DFT results

Crystal	Symmetry	Case	Method	Incompressibility [GPa]	expt.
TiScCsO4	P2_1/m	-	r²SCAN+rVV10	72	-
InNa5O4	Pmmn	-	PBE	49	-
GaPtLi2	F-43m	-	PET-OMAD-S (machine-learned potential)	87	-
TlHgSi7As	P3m1	-	r²SCAN+rVV10	42	-
Cr3BC	Cmcm	-	PBE	292	-
Ca2Na2NCl3	R-3m	-	r2SCAN	46	-
oldhamite (calcium sulfide)	-	at 3 GPa	PET-OMAD-S (machine-learned potential)	70	CaS (Fm-3m): bulk modulus 64 GPa (high-pressure equation of state)
anti-CdI2-type tantalum hemicarbide	-	at 6 GPa	PET-OMAD-S (machine-learned potential)	259	-
ScNi2Sb	Fm-3m	-	r2SCAN	143	-
YAgSe2	P212121	-	r²SCAN+rVV10	59	-
B1 potassium bromide	-	-	LDA	20	bulk modulus 14.8 GPa (NaCl structure, 298 K, adiabatic)
ordered Hf0.25Ti0.75C	Pm-3m	-	PBEsol	259	-
MoNb	Pm-3m	(1,1) superlattice	r2SCAN	225	-
TiMoAlC	P63mc	-	PBEsol	176	-
Ca2Mg(BO3)2	C2/m	-	r²SCAN+rVV10	128	-
ZrHfC2	P4/mmm	on the lattice of ZrTaC2	PET-OMat-S (machine-learned potential)	285	-
antifluorite dipotassium oxide	-	-	PBEsol	31	-
In2Zn	Fm-3m	-	PBEsol	50	-
Ga2AsN	P-4m2	-	PET-OMAD-S (machine-learned potential)	104	-
CuRh3	P-6m2	-	PBEsol	255	-
Li25Na8F33	I4/mmm	-	r²SCAN+rVV10	69	-
zinc blende ZnS	F-43m	(001) biaxial strain, ε = +1.6%	PBEsol	76	unstrained ZnS (zincblende, F-43m): bulk modulus 77.6 GPa
RhRu	P4/mmm	-	PET-OMAD-S (machine-learned potential)	299	-
InBN2	P-4m2	-	PET-OMAD-S (machine-learned potential)	213	-
NiLaP	I4_1md	-	r2SCAN	112	-
rock salt strontium oxide	-	at 6 GPa	PET-OMAD-S (machine-learned potential)	122	SrO (Fm-3m) at ambient pressure: bulk modulus 88 GPa (ultrasonics)
Ho5O5Br3Cl2	P4/n	-	r²SCAN+rVV10	37	-
wurtzite AlSb	P63mc	-	SevenNet-0 (machine-learned potential)	50	AlSb (F-43m): bulk modulus 59.2 GPa
goethite (ferric oxyhydroxide)	-	-	r²SCAN+U	122	bulk modulus 111 GPa (compression to 24.5 GPa at room temperature)
Nb	Im-3m	-	PBEsol	181	bulk modulus 170.3 GPa (bcc, polycrystal, 298 K)
NbTaY2O8	P1	(1,1) superlattice	MACE-MPA-0 (machine-learned potential)	145	-
zinc blende gallium nitride	F-43m	-	PBEsol	188	GaN (wurtzite, P63mc): bulk modulus 187 GPa (bulk material, high-pressure X-ray diffraction)